{"formula": "Os3P", "sg": "P63/mmc", "xc": "GGA-PBE", "cell volume per atom [A^3/atom]": 14.0}
{"formula": "CuGaSe2 with 50% CuInSe2, doped with 10^15.7 cm⁻³ Zn, grown at 550 °C with anion share 1 and copper share 1 and 10^0 bar of hydrogen, annealed at 350 °C", "xc": "r²SCAN", "supersaturation (μ − μ_sat) [eV]": -0.970}
{"formula": "SmFeN2", "sg": "P3121", "xc": "r²SCAN", "remark": "4f moments left out", "largest local moment [μB]": 2.93, "μ_0M_s [T]": 0.00, "min(E_non-FM) − EFM [meV per magnetic atom]": -706}
{"formula": "TaTe2", "sg": "R-3m", "case": "sheet, 1 layer", "xc": "PBE+D3(BJ)", "cleavage energy [J/m²]": 0.62}
{"formula": "NaHgP", "sg": "P63/mmc", "xc": "HSE", "calculated density [g/cc]": 6.04, "decomposition energy (negative if stable) [meV atom⁻¹]": 67}
{"formula": "InAlP2", "sg": "P-4m2", "case": "on the lattice of GaAlP2", "xc": "HSE06@PBE", "calculated bandgap [eV]": 2.06, "measured": "In0.5Al0.5P (zincblende random alloy, F-43m): smallest direct gap 2.6 eV (film, low-temperature optical absorption)"}
{"formula": "A-type yttrium(III) oxide", "sg": "P-3m1", "xc": "r²SCAN", "reciprocal of the direction-averaged inverse hole effective mass [m_0]": 0.928}
{"formula": "BaMg2Pd", "sg": "Cmcm", "xc": "r²SCAN", "width of the hyperbolic energy window [eV]": 0.00, "C*": 8, "lightness index L*": 80, "a* (redness/greenness)": 0.00, "yellowness (b*)": 8, "minimum ħω_p over polarizations [eV]": 2.92}
{"formula": "KCdAs", "sg": "P63/mmc", "xc": "a fit to the RPA's screening (on r²SCAN's bands)", "inverse screening length [Å⁻¹]": 1.11}
{"formula": "ClOF3", "sg": "P21/m", "xc": "r²SCAN+rVV10", "formation enthalpy [eV per atom]": -0.58}
{"formula": "HfWSi4", "sg": "Amm2", "xc": "MACE-MPA-0 (machine-learned potential)", "bulk modulus K [GPa]": 141}
{"formula": "La2ScAg", "sg": "Fm-3m", "xc": "GGA-PBE", "formation enthalpy [eV per atom]": 0.03}
{"formula": "LuNbCo2Ge4", "sg": "Immm", "xc": "r²SCAN", "calculated bandgap [eV]": 0.00}
{"formula": "rutile titania", "case": "+1.5% biaxial strain in the (001) plane", "xc": "GGA-PBE", "total energy per atom referenced to zero strain [meV atom⁻¹]": 4.402, "mean biaxial stress (tension positive) [GPa]": 4.711}
{"formula": "PdS", "sg": "P63/mmc", "xc": "GGA-PBEsol", "lowest q = 0 optical phonon frequency ν_opt (minus sign if imaginary) [cm^-1]": 88.22}
{"formula": "Ca2Mn3O8", "sg": "C2/m", "xc": "r²SCAN+U", "remark": "the magnetic order is undecided", "largest local moment [μB]": 2.64, "μ_0M_s [T]": 0.70, "min(E_non-FM) − EFM [meV per magnetic atom]": 0.0, "measured": "ordered moment 2.5 μB (for Mn, 4 K, neutron powder diffraction)"}
{"formula": "GdRuC2", "sg": "Cmcm", "xc": "r²SCAN", "calculated density [g/cc]": 8.89, "cohesion energy [eV per atom]": 6.66, "electronic density of states at the Fermi level N(EF) [per eV per atom]": 0.47}
{"formula": "nickeline (nickel monoarsenide)", "sg": "P63/mmc", "xc": "CHGNet 0.3.0 (machine-learned potential)", "lowest q = 0 optical phonon frequency ν_opt (minus sign if imaginary) [cm^-1]": 47.96}
{"formula": "Co5S4Br2", "sg": "Pm", "xc": "r²SCAN+rVV10", "calculated density [g/cc]": 4.42, "decomposition energy (negative if stable) [meV atom⁻¹]": 91, "cohesion energy [eV per atom]": 4.10, "electronic density of states at the Fermi level N(EF) [per eV per atom]": 0.26}
{"formula": "Mn3Fe3GeP2", "sg": "P-6", "xc": "r²SCAN", "cell volume per atom [A^3/atom]": 11.9}
{"formula": "NbWMoS6", "sg": "Cm", "case": "2D sheet, 1 layer", "xc": "PBE+D3(BJ)", "cleavage energy [J/m²]": 0.60}
{"formula": "Al2PbAs2S", "sg": "P63mc", "xc": "r²SCAN", "calculated density [g/cc]": 5.04, "cohesion energy [eV per atom]": 3.73}
{"formula": "RuRhAl2", "sg": "P4/mmm", "xc": "GGA-PBE", "lowest q = 0 optical phonon frequency ν_opt (minus sign if imaginary) [cm^-1]": 148.1}
{"formula": "GdAg2", "sg": "I4/mmm", "xc": "r²SCAN", "modulus of rigidity (G) [GPa]": 28.5, "E-modulus [GPa]": 76}
{"formula": "NbRh", "sg": "P63/mmc", "xc": "r²SCAN+SOC", "density of states within about 0.2 eV of the Fermi energy [states/eV per atom]": 0.749, "mean magnitude of the group velocity on the Fermi surface [10⁵ m/s]": 4.413}
{"formula": "HfZrBr4", "sg": "Pm", "xc": "r²SCAN+rVV10", "calculated density [g/cc]": 6.67, "cohesion energy [eV per atom]": 4.52}
{"formula": "BaSrNi2P2", "sg": "P-3m1", "xc": "r²SCAN", "remark": "the magnetic order is undecided", "net magnetization [μB/atom]": 0.04}
{"formula": "MgAl2GeO6", "sg": "R3", "xc": "r²SCAN", "formation enthalpy [eV per atom]": -2.79}
{"formula": "MnPtBr6", "sg": "R-3", "xc": "r²SCAN+U+rVV10", "electron density-of-states effective mass [m_0]": 4.14, "closest approach in energy of the next band to the lowest conduction band in the vicinity of the CBM [eV]": 0.01, "smallest principal value of the conduction-band effective mass tensor [m_0]": 1.93, "largest principal value of the conduction-band effective mass tensor [m_0]": 3.30, "splitting between the lowest and next conduction bands at the conduction band minimum [eV]": 0.12, "hole density-of-states effective mass [m_0]": 6.56}
{"formula": "CuAl3", "sg": "I4/mmm", "xc": "PW91+SOC", "density of states within about 0.2 eV of the Fermi energy [states/eV per atom]": 0.336, "mean magnitude of the group velocity on the Fermi surface [10⁵ m/s]": 12.81}
{"formula": "CsCoP", "sg": "P4/nmm", "xc": "r²SCAN", "calculated density [g/cc]": 4.10, "cohesion energy [eV per atom]": 3.41, "electronic density of states at the Fermi level N(EF) [per eV per atom]": 0.447}
{"formula": "NaGaBr4 (sodium tetrabromogallate)", "sg": "I41/a", "xc": "r²SCAN+rVV10", "calculated density [g/cc]": 3.90, "decomposition energy (negative if stable) [meV atom⁻¹]": 30, "cohesion energy [eV per atom]": 2.90}